Calculated properties

Task: estimate the r²SCAN+U result for Ba2NiPtO6 in Fm-3m.
Answer: bulk modulus B_0 140 GPa

Task: estimate the r2SCAN result for Ti2Ni2GaBi in I-42d.
Answer: dE_g/dP 4.6 meV/GPa, calculated V(dE_g/dV) -0.60 eV, calculated hydrostatic deformation potential of the lowest direct gap (dE/d ln V) -0.60 eV and bulk modulus B 131 GPa

Q: What does r²SCAN+rVV10 give for BaAgVTe3 in P21/m?
A: The 4d-projected electron count per Ag site in the occupied bands is 9.9, the silver 4d band centre (filled states only, Fermi level at zero) is -4.58 eV, the 5p-projected electron count per Ba site in the occupied bands is 6.0, the barium 5p band centre (filled states only, Fermi level at zero) is -13.60 eV, the 3d-projected electron count per V site in the occupied bands is 3.7 and the vanadium 3d band centre (filled states only, Fermi level at zero) is -1.43 eV.

Q: What does r²SCAN+rVV10 give for glassy Hf0.95Al0.05OxNy (N/(N+O) = 0.5) (remark: a learned potential made the glass)?
A: The harmonic heat capacity at 100 K is 0.109 kJ/(kg K), the harmonic heat capacity at 150 K is 0.157 kJ/(kg K), the harmonic heat capacity at 200 K is 0.197 kJ/(kg K), the harmonic heat capacity at 250 K is 0.226 kJ/(kg K), the harmonic heat capacity at 300 K is 0.249 kJ/(kg K) and the harmonic heat capacity at 400 K is 0.278 kJ/(kg K).

Q: What does GW (G₀W₀@PBE) give for naquite (iron monosilicide) (under 12 GPa pressure) (remark: doubtful)?
A: The calculated minimum direct energy gap is 0.286 eV.
In the lab, FeSi (cubic FeSi (B20), P213) at ambient pressure shows a smallest direct gap of 0.07 eV (single crystal, 7 K, spectroscopic ellipsometry).

Q: What does r2SCAN give for Mg3RhGa in Pmmn?
A: The reflectance at 450 nm is 56 %, the reflectance at 550 nm is 56 %, the reflectance at 633 nm is 58 % and the reflectance at 650 nm is 58 %.

Task: estimate the r²SCAN+rVV10 result for Mg24Zn7MoTe32 in P-42m.
Answer: E_f -0.84 eV atom⁻¹

Task: estimate the r2SCAN result for Mn2TeSe2 in Immm.
Answer: Mn 3d partial density of states at the Fermi level per eV per Mn atom 0.14, Te 5s partial density of states at the Fermi level per eV per Te atom 0.008, Te 5p partial density of states at the Fermi level per eV per Te atom 0.71 and Se 4p partial density of states at the Fermi level per eV per Se atom 0.43

Q: What does r2SCAN give for alpha-copper gallium oxide?
A: The copper electric field gradient (V_zz) is -7.85 ×10²¹ V/m², the η of the EFG at Cu is 0.00, the magnitude of the Cu quadrupole coupling constant is 41.7 MHz, the maximum copper nuclear quadrupole resonance (NQR) frequency is 20.9 MHz, the gallium electric field gradient (V_zz) is 2.92 ×10²¹ V/m² and the η of the EFG at Ga is 0.00.

Task: estimate the PET-OMAD-S (machine-learned potential) result for Cs2SiH6 in Fm-3m.
Answer: bulk modulus B_0 16 GPa

Q: What does vdW-DF-cx give for titanium monosulfide in P-6m2?
A: The calculated bandgap energy is 0.00 eV.

Task: estimate the GW (G₀W₀@HSE06) result for InSbTe3 in R3m.
Answer: calculated direct band gap 0.91 eV, renormalisation factor Z at the valence-band maximum 0.77 and QP renormalization factor Z_CBM 0.78